- NdNi4B (Imma, 72 atoms per cell, 300 K, powder XRD): unit-cell volume (experimental) 924.9 Å³
- NbNi3 (Pmmn, Z = 2, diffraction): unit-cell volume (experimental) 99.49 Å³
- SrSi2 (I41/amd, 12 atoms per cell): unit-cell volume (experimental) 272.4 Å³
- C (cubic, Fd-3m, 8 atoms per cell, single crystal, 300 K): unit-cell volume (experimental) 45.38 Å³
- Sr3SiO5 (P4/ncc, Z = 4, diffraction): unit-cell volume (experimental) 520 Å³
- LiVSe2 (P-3m1, Z = 1): unit-cell volume (experimental) 70.71 Å³
- NdTl(MoO4)2 (P4/nnc, Z = 2, single crystal, 295 K, single-crystal X-ray diffraction): unit-cell volume (experimental) 377.8 Å³
- TmPO4 (tetragonal, I41/amd, Z = 4): unit-cell volume (experimental) 280 Å³